compound & space group & case & method & remark & result & measured \\
\hline
K$_2$Na$_2$ZnAs$_2$ & R$\bar{3}$m & - & r²SCAN+rVV10 & - & absolute value of eQV_zz/h at the sodium nucleus 3.66 MHz; max. NQR freq. (Na) 1.83 MHz; zinc electric field gradient (V$_{zz}$) -15.6 ×10²¹ V/m²; EFG asymmetry parameter η at the Zn site 0.00; absolute value of eQV_zz/h at the zinc nucleus 46.1 MHz; max. NQR freq. (Zn) 13.8 MHz & - \\
strontium tellurate (SrTeO$_4$) & Pbcn & F on the O site (FO), site 8d at 0.21 0.33 0.13 & r²SCAN with HSE06 band edges & - & 300 K emission peak width (FWHM) for capture of a VBM hole by the -1 charge state 0.68 eV & - \\
Ga$_5$AlP$_4$Sb$_2$ & Pmm2 & - & PBEsol & - & minimum optical phonon frequency ω$_{min}$ at the Γ point (imaginary modes negative) 48.56 cm^-1; lattice thermal conductivity at 300 K, averaged over x, y and z 17.02 W/(m·K); isotopically pure lattice thermal conductivity κ$_{pure}$ at 300 K, averaged over x, y and z 17.34 W/(m·K) & - \\
La$_4$CuSn$_8$ & Pmm2 & - & r2SCAN & - & density of states at the Fermi level with spin-orbit coupling 0.44 per eV per atom & - \\
PtCu$_2$ & - & thin film exposing the (001) face, about 11 Å thick, with Ni for the outermost Cu & PBEsol & - & magnetic moment 0.12 μ_B/atom & - \\
Ba$_2$SrGa$_2$O$_6$ & C2/m & - & SevenNet-0 (machine-learned potential) & - & minimum optical phonon frequency ω$_{min}$ at the Γ point (imaginary modes negative) -54.84 cm^-1 & - \\
Cs2TiBr4F2 & C2/m & - & r²SCAN+rVV10 & - & E_above_hull 42 meV atom⁻¹; E$_{coh}$ per atom 3.91 eV/atom; mass per unit volume 4.24 g/cm³ & - \\
La$_3$Bi$_2$Se & Immm & - & HSE06 & - & DOS within ~0.2 eV of E$_F$ 0.291 states/eV per atom & - \\
Sr$_4$SnSe$_5$ & I4 & - & r²SCAN+rVV10 & - & square root of the per-axis mean-square displacement (MSD) of Sr at 0 K 0.044 angstrom; square root of the per-axis mean-square displacement (MSD) of Sn at 0 K 0.046 angstrom; square root of the per-axis mean-square displacement (MSD) of Se at 0 K 0.045 angstrom & - \\
zirconium titanate (ZrTiO$_4$) & C2/c & - & r2SCAN & - & shear modulus G 94 GPa; Young's modulus (Y) 247 GPa & ZrTiO4 (alloy, Pbcn): Young's modulus = 161 GPa (impulse excitation on ceramics of several porosities) \\
La$_5$Mg$_4$Ag & P4/mmm & - & r2SCAN & - & shear modulus G 20.0 GPa; Young's modulus (Y) 50.9 GPa; Poisson ratio (ν) 0.27; mass per unit volume 4.87 g/cm³; bulk modulus (K) 37.4 GPa; universal elastic anisotropy index 2.0 & - \\
CoO₇Sr₃Ta & Fmm2 & - & r²SCAN+U shifted to the HSE06 gap & - & theoretical offset of the absorption onset above the band gap 0.59 eV; direct optical absorption onset E$_{onset}$ at 10 μm⁻¹ 3.78 eV; linear absorption coefficient (direct transitions, 589 nm) 0.00 per μm; limiting efficiency of a 0.5-micrometre-thick solar cell based on the direct absorption spectrum 7.6 % & - \\
LuCmTe$_3$ & Cmcm & - & r²SCAN+rVV10 & - & E_above_hull 14 meV atom⁻¹; E$_{coh}$ per atom 4.79 eV/atom; mass per unit volume 8.53 g/cm³; net magnetic moment 0.00 μB per formula unit; ΔH$_f$ (incl. SOC) -1.517 eV/atom & - \\
(001) KHgSbS$_3$ surface & C2/c & top layer K, then Sb, from the bulk band edges & r²SCAN+rVV10 & - & surface electron affinity (EA) 2.55 eV & - \\
Sr$_2$CoF$_6$ & P2$_1$/c & - & r²SCAN+U and HSE06 & - & wavenumber ν̃ of the most intense IR line 284 cm^-1; I$_{IR}$ of the strongest band 178 km/mol; total IR intensity 1836 km/mol; ω$_{LO}$,max 485 cm^-1 & - \\
CsNa2Ca2F7 & I4/mmm & - & r²SCAN shifted to the HSE06 gap & - & direct optical absorption onset E$_{onset}$ at 1 μm⁻¹ 8.97 eV; theoretical offset of the absorption onset above the band gap 0.23 eV; direct optical absorption onset E$_{onset}$ at 10 μm⁻¹ 9.67 eV; linear absorption coefficient (direct transitions, 589 nm) 0.00 per μm; limiting efficiency of a 0.5-micrometre-thick solar cell based on the direct absorption spectrum 0.0 % & - \\
CaAgSeCl & R$\bar{3}$m & Pb on the Ag site (PbAg), 1 in 8 & rVV10 & doubtful: the moment doesn't fit the electron count, so bands are partly filled on this k-mesh & theoretical maximum bandgap in the neighbourhood of the Fermi energy 1.354 eV; theoretical gap between the highest occupied and lowest unoccupied levels 0.000 eV & - \\
SrTiV$_2$O$_8$ & C2/m & - & r2SCAN & - & mass per unit volume 3.52 g/cm³; energy relative to competing phases 5 meV atom⁻¹; E$_{coh}$ per atom 6.15 eV/atom & - \\
Na$_2$MgGeSe$_4$ & I$\bar{4}$ & at 1 GPa & r2SCAN & - & minimum optical phonon frequency ω$_{min}$ at the Γ point (imaginary modes negative) 55.41 cm^-1 & - \\
(10$\bar{1}$1) Ag$_3$PdF$_8$ surface & R$\bar{3}$m & top layer 2 F, then F and, on the other side, top layer F, then 2 Ag & r2SCAN & - & mean surface energy γ 0.49 J m⁻²; mean direction-averaged surface stress (tensile positive) 0.8 N/m & - \\
LiZr$_3$TaN$_6$ & Ia$\bar{3}$ & - & r2SCAN & - & mass per unit volume 6.93 g/cm³; energy relative to competing phases 220 meV atom⁻¹; E$_{coh}$ per atom 6.43 eV/atom & - \\
lanarkite-type Pb$_2$O(SeO$_4$) & - & - & r2SCAN & - & B$_0$ 42 GPa & - \\
tetragonal RbAgO(110) deposited on cubic GaP(110) & - & - & r²SCAN+rVV10 with HSE06 band edges & - & valence-band edge of the film above that of the substrate -0.105 eV; conduction-band edge of the film above that of the substrate 0.564 eV & - \\
MgCo$_4$NiSi$_2$ & P4/mmm & - & PBEsol & the magnetic order is undecided & maximum local moment m$_{max}$ 0.31 μ_B; saturation magnetic polarisation J$_s$ 0.00 T; magnitude of the spin polarization at the Fermi level 0.00 %; ferromagnetic stabilization energy relative to the lowest competing magnetic order -1 meV per magnetic atom & - \\